Computed values

According to HSE, a Va_Cl^0 center (4-fold site) in monoclinic Cs2AgCl7 (C2/m) (30-atom supercell) (remark: doubtful: the run may have ended in a false, metastable or unconverged electronic or spin state) has a theoretical largest E_g near the Fermi energy of 1.227 eV, a theoretical HOMO-LUMO gap of 0.000 eV and a largest on-site spin moment of 0.189 μB.

At the HSE level, tetragonal Ba3In2O5Se (P4/mmm) shows a theoretical largest E_g near the Fermi energy of 1.467 eV and a theoretical HOMO-LUMO gap of 1.467 eV.

At the r²SCAN+D3(BJ)-ATM level, a F_O center (site 1 of 2) in rhombohedral Ba3MoO6 (R-3) (1 in every 24 substituted) shows a theoretical largest E_g near the Fermi energy of 2.558 eV and a theoretical HOMO-LUMO gap of 0.179 eV.

At the HSE level, a Ga_Si center (4-fold site) in cubic Co3Si7 (Im-3m) (1 in every 28 substituted) shows a theoretical largest E_g near the Fermi energy of 0.326 eV and a theoretical HOMO-LUMO gap of 0.000 eV.

According to B1WC, cubic cadmium selenide (Fm-3m) has a theoretical largest E_g near the Fermi energy of 0.344 eV and a theoretical HOMO-LUMO gap of 0.344 eV. When CdSe (P63mc) is measured, the band gap is 1.8 eV (0 K).

According to HSE, orthorhombic Cs2CdS2 (Ibam) has a theoretical largest E_g near the Fermi energy of 3.320 eV and a theoretical HOMO-LUMO gap of 3.320 eV.

At the DFT-LDA level, a P_S center (site 1 of 2) in monoclinic Ag2Al2S3Se (C2) (1 in every 12 substituted) shows a theoretical largest E_g near the Fermi energy of 1.241 eV and a theoretical HOMO-LUMO gap of 0.035 eV.

According to GGA-PBEsol, a Va_O^0 center in orthorhombic HMnOCl (Cmc2_1) (32-atom supercell) has a theoretical largest E_g near the Fermi energy of 1.478 eV and a theoretical HOMO-LUMO gap of 1.478 eV.

At the DFT-LDA level, a Na_Ca center (site 1 of 2) in tetragonal Ca8AuBi5 (I-4) (dopant: Na, 12.5%) shows a theoretical largest E_g near the Fermi energy of 0.316 eV and a theoretical HOMO-LUMO gap of 0.000 eV.

At the r²SCANh level, a Cd_Hg center in tetragonal Li2HgSnTe4 (I-42m) (1 in every 4 substituted) shows a theoretical largest E_g near the Fermi energy of 1.372 eV and a theoretical HOMO-LUMO gap of 1.372 eV.

According to DFT-LDA, a Va_Cs^0 center in orthorhombic Cs2PdH2 (Pnnm) (30-atom supercell) has a theoretical largest E_g near the Fermi energy of 1.909 eV and a theoretical HOMO-LUMO gap of 0.000 eV.

At the HSE level, an In_Nb center in a sheet of niobium oxide dibromide (1 in every 8 substituted) shows a theoretical largest E_g near the Fermi energy of 1.108 eV and a theoretical HOMO-LUMO gap of 1.108 eV.

According to HSE, hexagonal NaIBr2 (P6_3/mmc) has a theoretical largest E_g near the Fermi energy of 2.200 eV and a theoretical HOMO-LUMO gap of 2.200 eV.

At the HSE level, a Br_Cl center in tetragonal Cs2SnCl2At2 (I4/mmm) (1 in every 10 substituted) shows a theoretical largest E_g near the Fermi energy of 2.087 eV and a theoretical HOMO-LUMO gap of 2.087 eV.

According to HSE, tetragonal Mg2CdHgTe4 (I-4) has a theoretical largest E_g near the Fermi energy of 1.913 eV and a theoretical HOMO-LUMO gap of 1.913 eV.

According to DD-r²SCANH, a Va_Be^0 center (next to 3 S and 1 Se) in rhombohedral Be2Zn3S3Se2 (R3m) (40-atom supercell) has a theoretical largest E_g near the Fermi energy of 3.044 eV, a theoretical HOMO-LUMO gap of 0.044 eV, a total magnetic moment per cell of 2 μB and a largest on-site spin moment of 0.297 μB.

At the HSE level, a Te_Cl center (site 1 of 2) in tetragonal Rb4Cl3Br (I4/mmm) (1 in every 15 substituted) shows a theoretical largest E_g near the Fermi energy of 2.782 eV, a theoretical HOMO-LUMO gap of 1.271 eV, a total magnetic moment per cell of 1 μB and a largest on-site spin moment of 0.754 μB.

According to HSE, orthorhombic LaGaOS2 (Pbcm) has a theoretical largest E_g near the Fermi energy of 3.046 eV and a theoretical HOMO-LUMO gap of 3.046 eV. In the lab, it shows a band gap of 3.0 eV (diffuse reflectance).

At the r²SCAN level, a F_O center in cubic beryllium oxide (Pm-3n) (1 in every 24 substituted) shows a theoretical largest E_g near the Fermi energy of 5.596 eV and a theoretical HOMO-LUMO gap of 0.000 eV. In the lab, undoped BeO (wurtzite, P63mc) shows a band gap of 10.6 eV.

At the HSE level, a Pb_Ir center in a sheet of IrSF (1 in every 12 substituted) shows a theoretical largest E_g near the Fermi energy of 1.628 eV, a total magnetic moment per cell of 1 μB and a largest on-site spin moment of 0.246 μB.

At the HISS level, a Zn_i^0 center in orthorhombic Cd3ZnSe2Te2 (Amm2) (32-atom supercell) shows a theoretical largest E_g near the Fermi energy of 0.965 eV and a theoretical HOMO-LUMO gap of 0.965 eV.

At the DD-r²SCANH level, ordered chalcopyrite zinc tin phosphide shows a theoretical largest E_g near the Fermi energy of 1.741 eV and a theoretical HOMO-LUMO gap of 1.741 eV. When ZnSnP2 (I-42d) is measured, the band gap is 1.45 eV (chalcopyrite).

At the HSE level, a Sr_Cs center in tetragonal Cs2HfBrI5 (I4mm) (1 in every 8 substituted) (remark: doubtful: the k-mesh, or the interpolation on it, may be too coarse) shows a theoretical largest E_g near the Fermi energy of 3.077 eV.

At the HSE level, monoclinic Mg2Cd6S3Se5 (Cm) shows a theoretical largest E_g near the Fermi energy of 1.952 eV and a theoretical HOMO-LUMO gap of 1.952 eV.